First-principles data

At the PET-OMAD-S (machine-learned potential) level, β1-NiZn (remark: without LO-TO splitting) shows a highest zone-center phonon frequency of 264 cm⁻¹.

According to hybrid DFT (HSE06), perovskite potassium magnesium fluoride (Pm-3m) has a calculated smallest direct gap of 9.834 eV.

At the DFT-PBE level, a neutral Ti vacancy (site 1 of 3) in Ti3NbCN3 (R3m) (32-atom cell, from the pure elements) shows a formation energy of 3.23 eV.

According to DFT (r2SCAN), Sc2Ti2O7 (Fd-3m) has a calculated least direct gap of 2.81 eV.

Measurements on Ta2O5 (Amm2) find a band gap of 4.0 eV (powder, diffuse reflectance). According to hybrid DFT (HSE06), B-tantalum pentoxide has a calculated band gap of 4.73 eV.

At the DFT-PBEsol level, antifluorite potassium sulfide shows a lowest optical phonon at the zone centre (negative if imaginary) of 128.5 cm⁻¹, a mean lattice thermal conductivity at 300 K of 3.867 W/(m K) and a mean lattice thermal conductivity at 300 K with a single isotope of each element of 3.894 W/(m K).

At the DFT (r2SCAN) level, TaRhPt (Pnma) shows a net magnetic moment of 0.00 μB per atom.

According to DFT (LDA), GeTiO3 (R-3) (remark: doubtful: it includes the strain energy of another functional's geometry) has a formation energy of -2.59 eV per atom.

At the r2SCAN+D4 level, Si5Te8I2Br2 (P1) (anion: Te) shows an energy of hydrolysis to H2Te of -0.99 eV per H₂O.

At the DFT (r2SCAN) level, La3TaO4N2 (Pc) shows a formation energy of -2.85 eV per atom.

At the PBE+D3(BJ) level, a sheet of W2MoS5Se (Cm) (1 layer) (remark: doubtful) shows a surface ionization energy of 5.76 eV.

According to DFT (r2SCAN), Sr2Ti3O8 (C2/m) has a density of 4.29 g/cm³, an energy above competing phases of 46 meV/atom and a cohesive energy of 6.48 eV/atom.